1. rhombohedral LaPdAgAu (#160): DFT (r2SCAN) interband imaginary permittivity ε″ at 0.5 eV 48, interband imaginary permittivity ε″ at 0.75 eV 54, interband imaginary permittivity ε″ at 1 eV 34, interband imaginary permittivity ε″ at 1.25 eV 29, interband imaginary permittivity ε″ at 1.5 eV 17, interband imaginary permittivity ε″ at 2 eV 11
2. monoclinic InBiO₂ (#12): DFT (LDA) (remark: doubtful: it includes the strain energy of another functional's geometry) E_f -1.50 eV per atom
3. orthorhombic BiInS₃ (#62): r²SCAN with spin–orbit coupling Seebeck coefficient at zero doping and T = 900 K -453 μV/K
4. rhombohedral CoHf₃Se₆ (#148): DFT (r2SCAN) atomic volume 22.1 Å3/atom
5. tetragonal NaSr₄GeSe₄ (#81), spin-unpolarized: DFT (r2SCAN) computed minimum direct band gap 1.47 eV
6. tetragonal Zn₂SnSiP₄ (#82): DFT (r2SCAN) (remark: signs depend on the cell's orientation) ionic Pockels coefficient r41 -0.14 pm/V, ionic Pockels coefficient r63 -0.17 pm/V, ionic Pockels coefficient r51 -0.07 pm/V, ionic Pockels coefficient r13 -0.14 pm/V
7. C16H19NO3S (P1): r²SCAN+rVV10 shifted to the HSE06 gap n∞ 1.75, electronic part of the relative permittivity (εel) 3.05, index of refraction n for 589 nm light 1.80, optical birefringence (λ → ∞) 0.286, birefringence (λ = 589 nm) 0.336, V-number 18
8. monoclinic C₄H₇N₃O₄S (#14): r²SCAN+rVV10 electron band mass 6.10 m_e
9. monoclinic BaSrGeO₄ (#11): r²SCAN shifted to the HSE06 gap n∞ 1.76, electronic part of the relative permittivity (εel) 3.10, index of refraction n for 589 nm light 1.79, optical birefringence (λ → ∞) 0.051, birefringence (λ = 589 nm) 0.053, V-number 48
10. monoclinic HoRuSi₂ (#11): r²SCAN with the coupling to phonons electronic heat capacity coefficient calculated with r2SCAN, after any correction for spin-orbit interaction 4.84 mJ/(mol K²)
11. Fe2PtAl3 (P4/mmm): DFT (LDA) electronic DOS in a window of about ±0.2 eV centered on the Fermi energy 0.737 states/eV per atom, spin polarization near EF -40.35 %, maximum site-projected spin moment 0.272 Bohr magnetons
12. orthorhombic ZrSnO₄ (#65), at 8 GPa: hybrid DFT (HSE06) largest Zr–ligand distance in the first coordination shell 2.076 Å, (V − V0)/V0 -3.458 %
13. film of VN(100) on Ba₂Nb₅O₉(001): r²SCAN+rVV10 interface separation energy 2.27 J/m2, shortest interatomic distance across the interface 2.14 Å, contact potential difference 0.626 eV
14. monoclinic WO₃ (tungstic oxide) (#14): r²SCAN+U atomic volume 13.2 Å3/atom [experiment: WO3 (P4/nmm): volume = 13.83 Å³/atom (diffraction)]
15. In0.375Al0.625As/Al0.375Ga0.625As0.6875Sb0.3125 on InP(001): HSE06 with spin–orbit coupling conduction-band edge of Al₀.₃₇₅Ga₀.₆₂₅As₀.₆₈₇₅Sb₀.₃₁₂₅ above that of In₀.₃₇₅Al₀.₆₂₅As 0.0139 eV, valence-band edge of In₀.₃₇₅Al₀.₆₂₅As above that of Al₀.₃₇₅Ga₀.₆₂₅As₀.₆₈₇₅Sb₀.₃₁₂₅ -0.458 eV, computed band gap Eg of In₀.₃₇₅Al₀.₆₂₅As 1.61 eV, computed band gap Eg of Al₀.₃₇₅Ga₀.₆₂₅As₀.₆₈₇₅Sb₀.₃₁₂₅ 1.17 eV
16. orthorhombic CoTeO₃ (cobalt(II) tellurite) (#62), (0 0 1) slab, 5.3 Å slab: DFT (r2SCAN) (remark: not the ground state) net magnetization 0.60 μB/atom
17. orthorhombic RhAuAg₄ (#47): hybrid DFT (HSE06) vL (polycrystal) 3.604 km s⁻¹, transverse elastic wave velocity in the polycrystal 1.666 km s⁻¹, Debye temperature from elastic constants 217.0 K
18. monoclinic AgGaP₂S₆ (#5): r²SCAN+rVV10 valence band DOS mass 1.5 m_e, VB effective density of states at 300 K 4.4e+19 per cm³, E(VB) − E(VB−1) 0.32 eV
19. In2Se3 (Cc), holes: r²SCAN with spin–orbit coupling (remark: The undoped crystal's own electrons and holes change the coefficient by 10 μV/K or more up to 10¹⁸ per cm³ at 900 K, and the second set's often at heavier doping and lower temperature too. Those values hang on the gap, and on giving electrons and holes the same relaxation time. r2SCAN usually makes a gap too narrow. HSE06 gives these bands a gap of 1.43 eV) S at carrier concentration 1e+18 cm⁻³ and T = 300 K 496 μV/K, S at carrier concentration 1e+19 cm⁻³ and T = 300 K 304 μV/K, S at carrier concentration 1e+20 cm⁻³ and T = 300 K 144 μV/K, S at carrier concentration 1e+21 cm⁻³ and T = 300 K 52 μV/K
20. orthorhombic Y₃Zn₃Ge (#44): DFT (r2SCAN) N_4d(EF) of Y in states/(eV·Y atom) 1.06, N_3d(EF) of Zn in states/(eV·Zn atom) 0.014, N_4s(EF) of Ge in states/(eV·Ge atom) 0.010, N_4p(EF) of Ge in states/(eV·Ge atom) 0.14
21. YAu2Ga (R-3m): DFT (r2SCAN) D(EF) with spin-orbit interaction 0.38 per eV per atom
22. hexagonal CaAu₃ (#194): DFT (r2SCAN) average Bader volume of Ca 12.0 Å³, average Bader volume of Au 22.4 Å³
23. orthorhombic Y₃Ni (#62): DFT (r2SCAN) G 19.8 GPa, Young's modulus E 52.7 GPa, Poisson's ratio ν 0.33, ρ 5.07 g cm⁻³, bulk modulus (K) 51.6 GPa, universal anisotropy factor AU 0.66
24. monoclinic Zn₃Te₂Se (#9), Te antisite on the Zn site (TeZn), 4a site, fractional coordinates 0.03, 0.42, 0.02, growth limit where the defect forms most readily: r²SCAN+rVV10 with HSE06 band edges defect formation energy E^f for a mid-gap Fermi level 2.23 eV